Calculated properties

With r2SCAN+U, we obtain for CoAl₂O₄ spinel (temperature: 600 K) a phonon thermal conductivity of 13 W/(m·K), a lattice thermal conductivity κl in the absence of isotopic disorder of 13 W/(m·K), a lattice thermal conductivity at a grain size of 100 nm of 9.4 W/(m·K), a lattice thermal diffusivity αL of 3.3 mm²/s, a CV of 3.91 MJ/(m³ K) and an anharmonic phonon line width in % of frequency (heat-capacity-weighted average) of 1.9.

Calculations on Gd₂O₃ [Ia-3, cubic] with r2SCAN yield an energy above the ground-state hull of 0.0 meV per atom, a cohesive energy per atom of 7.03 eV/atom and a theoretical density of 7.64 g/cm³. When it is measured, the density is 7.407 g/cm³ (body-centred cubic, 288 K).

Calculations on NaAsSe₂ [Pbca, orthorhombic] with optB86b-vdW yield a lattice parameter a of 5.817 angstrom, a unit-cell edge length b of 24.120 angstrom and a c-axis lattice parameter of 11.822 angstrom. In experiments on NaAsSe2 (Pbca), a = 5.83, b = 24.27, c = 11.82 Å (diffraction, on the paper's own axes).

With r2SCAN, we obtain for Na₂BiSbO₄ [C2, monoclinic] a conduction-band effective mass of 0.41 m₀.

Calculations on Lu3Ni on amorphous SiO2 with r2SCAN with HSE06 band edges (remark: a learned potential made the glass; doubtful) yield a φBp of 6.021 eV.

With r2SCAN, we obtain for GaAl₂N₃ [Cm, monoclinic] a maximum squared thickness-shear coupling factor of 4.1 %, a largest effective e31 of a substrate-clamped film of 0.83 C/m² and a max. energy harvesting FoM of 7.9 GPa.

Calculations on Ba₂BiPuO₆ [C2/m, monoclinic] with r2SCAN+U yield an electric field gradient (EFG) Vzz at barium nuclei of -7.70 ×10²¹ V/m², a Ba quadrupolar asymmetry parameter ηQ of 0.64, a Ba NQCC (absolute value) of 43.9 MHz, a max. NQR freq. (Ba) of 23.4 MHz, an electric field gradient (EFG) Vzz at bismuth nuclei of -1.85 ×10²¹ V/m² and a Bi quadrupolar asymmetry parameter ηQ of 0.10.

Calculations on KLiSnF4 [P21/m] with r2SCAN + spin-orbit coupling yield a magnitude of the valence-band spin splitting of 0.00 meV, a coefficient α of the SOC-induced valence-band spin splitting of 0.00 eV Å, a conduction-electron spin splitting of 0.00 meV and a spin-splitting parameter α of the conduction band of 0.00 eV Å.

With LDA, we obtain for a substitutional arsenic impurity at the oxygen site (next to 1 Sn) in K2NiF4-type Ba₂SnO₄ (1 out of 20) a cell spin magnetic moment of 1 Bohr magnetons and a largest local spin magnetic moment μ_spin of 0.323 Bohr magnetons.

Calculations on Sc₂GeO [P6₃/mmc, hexagonal] with r2SCAN yield a V/N of 15.0 Å³ per atom.

Calculations on NiAuAs₄ [P2₁/c, monoclinic] with r2SCAN yield an ε2 at 3 eV excluding the intraband (Drude) term of 23 and an ε2 at 5 eV excluding the intraband (Drude) term of 6.7.

With r2SCAN, we obtain for Nd2Mn2AlGeSi2 [Amm2] (remark: 4f moments left out) a net spin moment of 0.00 μB per atom.

Calculations on Ni2SnS3 [P-3m1] with r2SCAN yield a Ni 3d contribution to N(EF) in states per eV per Ni atom of 0.38, a Sn 5s contribution to N(EF) in states per eV per Sn atom of 0.17, a Sn 5p contribution to N(EF) in states per eV per Sn atom of 0.15 and a S 3p contribution to N(EF) in states per eV per S atom of 0.19.

Calculations on Mg₇Ga₄ [P-6m2, hexagonal] with r2SCAN yield a shear elastic modulus of 31.7 GPa, a Young's modulus of 78.9 GPa, a Poisson's ratio of 0.25, a theoretical density of 3.39 g/cm³, an incompressibility K of 51.1 GPa and an A^U of 0.27.

With r2SCAN+U, we obtain for CaCu₅O₆ [P4₂/mmc, tetragonal] (remark: not an altermagnet) a mean altermagnetic band splitting of 0.000 eV, a largest altermagnetic band splitting of 0.00 eV and a spin polarisation of the current along its most favourable direction of 0.00 %.

With r2SCAN, we obtain for Ni₂Pd₄Cu₃ [C2/m, monoclinic] a formation energy of -0.01 eV/atom.

With r2SCAN, we obtain for Sc11Rh4Al9 [Cmmm] a Sc 3d contribution to N(EF) in states per eV per Sc atom of 0.59, a Rh 4d contribution to N(EF) in states per eV per Rh atom of 0.27 and an Al 3p contribution to N(EF) in states per eV per Al atom of 0.30.

With r2SCAN, we obtain for LaRhTeO₆ [P-31c, trigonal] a compression modulus of 149 GPa.

With r2SCAN, we obtain for Gd₃Tl₅ [Cmcm, orthorhombic] a compression modulus of 59 GPa.

Calculations on Yb₃Ni₁₃B₂ [P6/mmm, hexagonal] with r2SCAN yield a theoretical density of 9.69 g/cm³.

Calculations on CO₂ phase III with HSE06+D3 yield a wavenumber of the lowest-lying optical phonon at the Brillouin zone centre (negative if imaginary) of 59.15 1/cm.

With HSE06, we obtain for CuCd₂GaTe₄ [I-4, tetragonal] a calculated Eg (direct) of 1.26 eV.

Calculations on HfPd₂Au [P4/mmm, tetragonal] with r2SCAN yield an intraband plasma frequency of 4.86 eV, a square root of the mean-square Fermi velocity of 7.06 ×10⁵ m/s, a λ × ρ0 of 15.1 ×10⁻¹⁶ Ω m², a smallest intraband plasma frequency of 4.24 eV, a largest intraband plasma frequency of 5.14 eV and a resistivity–mean free path product along the best axis of 13.3 ×10⁻¹⁶ Ω m².

With SG4, we obtain for MgGeSbAs [I2₁2₁2₁, orthorhombic] (m/n superlattice, m = 1, n = 1) (remark: doubtful: the gap is so narrow that the bands may be inverted) a conduction-band effective mass of 0.04 m₀.